DFT-r2SCAN predicts that Ti5Mn4 in I4/mmm (remark: the magnetic order is undecided) has a largest atomic moment of 2.57 μB, a magnetisation of 0.00 T and a size of the spin polarisation at Fermi level of 0.00 %.
r2SCAN shifted to the HSE06 gap predicts that CsNaOs2O8 in P-3m1 has a computed onset above band gap of 0.00 eV, an onset of direct absorption at 10 per μm of 2.55 eV, a direct absorption at 589 nm of 3.9 per μm and an efficiency of an ideal solar cell 0.5 μm thick by direct absorption of 20.7 %.
DFT-r2SCAN gives monoclinic PdSi2Y2(010) surface in C2/m (top layer PdSi2Y2, then PdSi2Y2) an outer atoms move out from slab middle (Y) of -0.05 Å and an outer atoms move out from slab middle (Pd) of -0.17 Å.
MACE-MPA-0 (machine-learned potential) gives LaIrBiO6 in P312 (remark: without LO-TO splitting) a top optical phonon of 589 cm⁻¹.
DFT-r2SCAN gives orthorhombic AuCu2PtZn4 in Pmm2 a shear modulus of 37.6 GPa, a Young's modulus of 104 GPa, a Poisson ratio of 0.38, a density of 11.8 g/cm³, a hydrostatic bulk modulus of 146 GPa and a universal anisotropy index of 0.85.
r2SCAN+rVV10 gives YBiI6 in C2 an elastic constant (C44) of 5.2 GPa, an elastic constant (C55) of 5.0 GPa, an elastic constant (C66) of 7.8 GPa, an elastic constant (C15) of 0.4 GPa, an elastic constant (C25) of -0.6 GPa and an elastic constant (C35) of -0.3 GPa.
r2SCAN+rVV10 predicts that monoclinic MgPSSe2 in C2/m (at 600 kelvin) has a lattice thermal conductivity of 2.6 W/(m K), an isotopically pure lattice thermal conductivity of 2.6 W/(m K), a lattice thermal conductivity in 100 nm grains of 1.9 W/(m K), a lattice thermal diffusivity of 1.5 mm²/s, an isochoric heat capacity of 1.74 MJ/(m³ K) and a heat capacity weighted anharmonic linewidth percent of frequency of 3.9.
r2SCAN with HSE06 band edges gives Cl on the S site in monoclinic Be2MgS3 in Cc (Wyckoff position 4a at (0.35, 0.4, 0.09), chemical potentials most favourable to the defect) (remark: further charges may be stable) a formation energy with Fermi level at valence band top (charge +1) of -1.63 eV and a formation energy with Fermi level at valence band top (charge -1) of 6.24 eV.
r2SCAN with spin–orbit coupling gives holes in vacancy-ordered double perovskite Rb2TeBr6 in Fm-3m a Seebeck coefficient at 900 K (doping 1e+18 per cm³) of 753 μV/K, a Seebeck coefficient at 900 K (doping 1e+19 per cm³) of 555 μV/K, a Seebeck coefficient at 900 K (doping 1e+20 per cm³) of 355 μV/K and a Seebeck coefficient at 900 K (doping 1e+21 per cm³) of 150 μV/K.
r2SCAN-L gives orthorhombic AlC4HfTi2 in Pmmm a density of states within about 0.2 eV of the Fermi level of 0.371 states/eV per atom.
DFT-r2SCAN gives monoclinic C4GaO4Sc3Y4 in Pm a volume of 15 Å³ per atom.
DFT-HSE06 predicts that trigonal Au3PdSn6(11-20) surface in P3m1 (9.0-Å-thick slab) has a computed band gap of 0.0 eV.
HSE06+D3 predicts that Nb2CAs MAX phase in P63/mmc (remark: without LO-TO splitting) has a top optical phonon of 665 cm⁻¹.
r2SCAN with spin–orbit coupling gives LiLa2ScS5 in Cmc21 a r2SCAN gap with the coupling of 1.11 eV.
DFT-r2SCAN gives calcium ferrite-type magnesium aluminate (at 600 kelvin) a frequency below which heat is carried in 100 nm grains (50%) of 205 cm-1 and a frequency below which heat is carried in 100 nm grains (90%) of 479 cm-1.
DFT-r2SCAN predicts that orthorhombic F11Hf2Y in Ibam (at 300 kelvin) has a lattice thermal conductivity within one 100 nm grain (a) of 1.6 W/(m K), a lattice thermal conductivity within one 100 nm grain (b) of 1.4 W/(m K) and a lattice thermal conductivity within one 100 nm grain (c) of 0.87 W/(m K).
DFT-r2SCAN predicts that trigonal N4O2Ti9 in P-3c1 has a bulk modulus of 231 GPa.
DFT-r2SCAN gives rhombohedral yttrium oxyfluoride a gap slope with pressure of 13.1 meV/GPa, a computed gap slope with log volume of -1.92 eV, a computed least direct gap slope with log volume of -1.92 eV and a hydrostatic bulk modulus of 146 GPa.
r2SCAN with spin–orbit coupling predicts that tetragonal CrIn2Rh4Sc in P4/mmm has an orbital moments (spins along c, Rh) of 0.014 μB and an orbital moments (spins along a, Rh) of 0.004 μB.
HSE12 predicts that orthorhombic Ir2NiSc3 in Cmmm has a computed band gap of 0.0 eV.
r2SCAN+rVV10 predicts that the NiSi2 (111)/1L-MoSe2 junction has a unrelaxed work of separation of 0.379 J/m², a spacing of 3.099 Å, a work function of the contact of 4.664 eV and a change of vacuum level on adding the sheet of -0.133 eV.
MACE-MPA-0 (machine-learned potential) gives orthorhombic calcium metaborate in Cccm a volume of 10 Å³ per atom. Experiment gives CaB2O4 (Pccn) a volume of 10.35 Å³/atom (diffraction).
r2SCAN's bands fitted to HSE06's (with spin-orbit coupling) predicts that beta-Li3N in P63/mmc (temperature: 600, bands: hse06, doping: 21) has a band gap of the bands used, in HSE06 with spin-orbit coupling, negative for an overlap of 2.27 eV.
derived from HSE06, and from the study of self-trapping (r2SCAN, with the carrier's self-interaction removed), with any spin-orbit correction predicts that Mg2WO5 in Cmcm has a computed band gap, with any spin-orbit shift, less the depth of the self-trapped electron's level of 2.79 eV.